Kr (Im-3m); HSE06+BSE; ground-state direct-exciton binding energy 2.042 eV; energy of the lowest optically active exciton 6.600 eV; refractive index at λ = 589 nm from the Bethe–Salpeter equation 1.471; vs experiment: Kr (solid, Fm-3m): exciton binding energy = 1.5 eV (Frenkel exciton, gap minus lowest exciton energy), refractive index = 1.346 (at 546.1 nm, solid at the triple point)
LaCoIrO6 (P312); r2SCAN+U; mean onsite force constant of the lanthanum atoms 122 N/m; mean onsite force constant of the cobalt atoms 441 N/m; mean onsite force constant of the iridium atoms 735 N/m; mean onsite force constant of the oxygen atoms 218 N/m
Hf2In5 (P4/mbm); r2SCAN; magnetization M 0.00 μB/atom
rutile GeO2 (P42/mnm), vacancy of Ge next to a vacancy of O; HSE06 (remark: v_Ge–v_O can rearrange into a lower defect; v_Ge can rearrange into a lower defect); binding energy for (Va_Ge-Va_O)[−] from Va_Ge[3−] + Va_O[2+] (positive if bound) 4.06 eV
In2Li2SiSe6 (Cc, #9); revPBE+D3; formation enthalpy -0.74 eV/atom
Sn2Ag3Si3P6 (I-43m, #217), vacant Ag site; r2SCAN with HSE06 band edges; acceptor level (−/0) above E_v 0.02 eV; acceptor level (−/0) below E_c 0.49 eV
RuPtO4 (I41md, #109); r2SCAN; magnetization M 0.00 μB/atom
Al4CdSb4S (R3m, #160); HSE06; calculated energy band gap 1.35 eV
C12H19NO2 (Cc, #9); r2SCAN+rVV10; energy above the convex hull 91 meV atom⁻¹; cohesive energy of the solid 4.59 eV/atom; ρ_calc 1.41 g/cm^3
CaMgPb (P4/nmm), at 2 GPa; r2SCAN+SOC; density of states within about 0.2 eV of the Fermi energy 0.148 states/eV per atom
ZnRhZr (P-62m, #189); r2SCAN; interband contribution to ε_2 at 0.5 eV 113; interband contribution to ε_2 at 0.75 eV 48; interband contribution to ε_2 at 1 eV 40; interband contribution to ε_2 at 1.25 eV 25; interband contribution to ε_2 at 1.5 eV 24; interband contribution to ε_2 at 2 eV 17
In3Ru (P42/mnm, #136); r2SCAN; compressive thermal stress along a per unit temperature rise in a fixed cell at 300 K 2.4 MPa/K; thermal pressure slope ∂P_th/∂T along b at 300 K 2.4 MPa/K; thermal pressure coefficient along the c axis at 300 K 2.1 MPa/K
Rh2YAs2 (P4/nmm, #129), (100) facet, film thickness 4.2 Å; MS1; calculated energy band gap 0.00 eV
Be (P63/mmc); rVV10 (remark: the same as without the splitting, since it has no polar mode); highest Γ phonon frequency (with NAC) 715 cm-1
BiInPd2Hf2 (I-42d, #122); r2SCAN + spin-orbit coupling (remark: The undoped crystal's own electrons and holes change the coefficient by 10 μV/K or more up to 10¹⁹ per cm³ at 600 K and up to 10²⁰ at 900 K, and the second set's often at heavier doping and lower temperature too. Those values, of which some even have their sign reversed, hang on the gap, and on giving electrons and holes the same relaxation time. HSE06 gives these bands a gap of 0.46 eV); Seebeck coefficient α at 300 K without doping -115 uV/K; Seebeck coefficient α at 600 K without doping -51 uV/K; Seebeck coefficient α at 900 K without doping -38 uV/K
Y3Rh2PdIn3 (P-62m); r2SCAN; formation enthalpy -0.87 eV/atom
LaSrKCl6 (P-31c, #163); r2SCAN+rVV10; Bader partial charge averaged over K sites 0.88 e; Bader partial charge averaged over Sr sites 1.63 e; Bader partial charge averaged over La sites 2.13 e; Bader partial charge averaged over Cl sites -0.77 e
orthorhombic FeLaO3; r2SCAN+U; hydrostatic pressure coefficient of the energy gap 0.2 meV/GPa; calculated slope of E_g versus the natural logarithm of volume -0.03 eV; calculated direct-gap volume deformation potential a_V -0.05 eV; logarithmic volume derivative of the magnetic moment 0.12; B 175 GPa; vs experiment: bulk modulus = 175 GPa (powder, 110 K, high-pressure neutron diffraction to 6.4 GPa)
V2CrNaO7 (C2, #5); r2SCAN+U; magnetization M 0.00 μB/atom
AuCu2Hf3 (P4mm, #99); r2SCAN; shear elastic modulus 52.8 GPa; elastic modulus 141 GPa; Poisson's ratio 0.33; ρ_calc 13.5 g/cm^3; B 139 GPa; A_U 0.55
NiCo2Sb6 (P-31m, #162); r2SCAN; absolute value of eQV_zz/h at the nickel nucleus 9.49 MHz; highest-frequency Ni NQR line 4.75 MHz; main component V_zz of the EFG tensor at Sb 21.6 ×10²¹ V/m²; EFG asymmetry parameter η at the Sb site 0.21; absolute value of eQV_zz/h at the antimony nucleus 284 MHz; highest-frequency Sb NQR line 84.3 MHz
Cs2CrCl5·4H2O (C2/c); r2SCAN+U; elastic stiffness constant C46 1.4 GPa
RbSrRu2O8 (C2/m); r2SCAN; site-projected magnetic moment of Ru 0.58 Bohr magnetons
wurtzite BeO; AM05; second-order elastic constant C33 469 GPa; second-order elastic constant C44 136 GPa; second-order elastic constant C66 156 GPa; vs experiment: C33 = 494 GPa (bromellite, 298 K), C44 = 153 GPa (bromellite, 298 K), C66 = 167 GPa (hexagonal)